Task: estimate the r2SCAN+rVV10 result for tetragonal Ba8 Hf1 O24 Ti7 (I4mm, tetragonal).
Answer: volume 13.0 Å³/atom

Task: estimate the SevenNet-l3i5 (machine-learned potential) result for cementite-type Ni3C.
Answer: volume 9.3 Å³/atom

Task: estimate the rVV10 result for triclinic As2 O1 S2 (P1, triclinic).
Answer: volume 21.1 Å³/atom

Task: estimate the r2SCAN result for Mg2Pt3Zn2 (C2/m).
Answer: volume 16.2 Å³/atom

Task: estimate the r2SCAN+rVV10 result for orthorhombic Al2 In1 Pd3 Y3 (Amm2, orthorhombic).
Answer: volume 20.3 Å³/atom

Task: estimate the PBEsol result for KSnSeS2 (P1).
Answer: volume 28.6 Å³/atom

Q: What does r2SCAN give for AuTi4N3 (P63/mmc)?
A: The volume is 11.4 Å³/atom.

Q: What does PBEsol give for monoclinic Ge2 Pd1 Ta2 (C2/m, monoclinic)?
A: The volume is 16.2 Å³/atom.

Task: estimate the r2SCAN result for trigonal Bi1 O6 Sb1 Sr1 (P312, trigonal) (+3% uniaxial strain along [11-20]).
Answer: volume 15.4 Å³/atom

Task: estimate the r2SCAN+U+rVV10 result for monoclinic C4H6Mn2O6 (P21/c, monoclinic).
Answer: volume 9.5 Å³/atom
Experiment gives C4H6Mn2O6 (P21/c) a volume of 9.60 Å³/atom (120 K, diffraction).

Task: estimate the r2SCAN result for monoclinic Mg1 O4 Ru1 (P2/c, monoclinic).
Answer: volume 10.7 Å³/atom

Task: estimate the r2SCAN result for orthorhombic Fe2 Ga3 Mn1 (Cmmm, orthorhombic).
Answer: volume 13.2 Å³/atom

Q: What does r2SCAN give for monoclinic In3 S1 Se5 Y3 (Cm, monoclinic)?
A: The volume is 28.5 Å³/atom.

Task: estimate the r2SCAN result for M-GdTaO4.
Answer: volume 12.6 Å³/atom
Experiment gives GdTaO4 (P2/c) a volume of 12.61 Å³/atom (diffraction).

Task: estimate the r2SCAN+SOC result for rhombohedral Bi1 Cu1 Se2 (R3m, rhombohedral).
Answer: volume 27.9 Å³/atom

Q: What does PET-OMat-S (machine-learned potential) give for tetragonal Np2 S5 (P42/nmc, tetragonal)?
A: The volume is 19.5 Å³/atom.

Q: What does r2SCAN+rVV10 give for rhombohedral Rb1 S2 Sm1 (R-3m, rhombohedral)?
A: The volume is 28.2 Å³/atom.
In the lab, Rb1 S2 Sm1 (R-3m) shows a volume of 28.34 Å³/atom (293 K, diffraction).

Q: What does r2SCAN give for Ga3S4 (Fd-3m)?
A: The volume is 19.1 Å³/atom.

Q: What does r2SCAN+rVV10 give for 3R-YCuO2?
A: The volume is 15.2 Å³/atom.

Task: estimate the r2SCAN result for rhombohedral Cs2 Dy1 Np3 O12 (R-3m, rhombohedral).
Answer: volume 18.9 Å³/atom

Task: estimate the r2SCAN result for trigonal Co1 Fe1 (P-3m1, trigonal).
Answer: volume 11.4 Å³/atom
In experiments on Co1 Fe1 (Pm-3m), the volume is 11.66 Å³/atom (diffraction).

Task: estimate the N12 result for Cd3Zn3S2Se4 (P3m1).
Answer: volume 24.2 Å³/atom

Task: estimate the PET-MAD-S 1.6 (machine-learned potential) result for tetragonal As1 Mg2 Na2 Sb1 (P4mm, tetragonal).
Answer: volume 24.9 Å³/atom

Q: What does SCAN+rVV10 give for RbNaS (P-6m2)?
A: The volume is 29.1 Å³/atom.
Measurements on RbNaS (P4/nmm) find a volume of 27.78 Å³/atom (diffraction).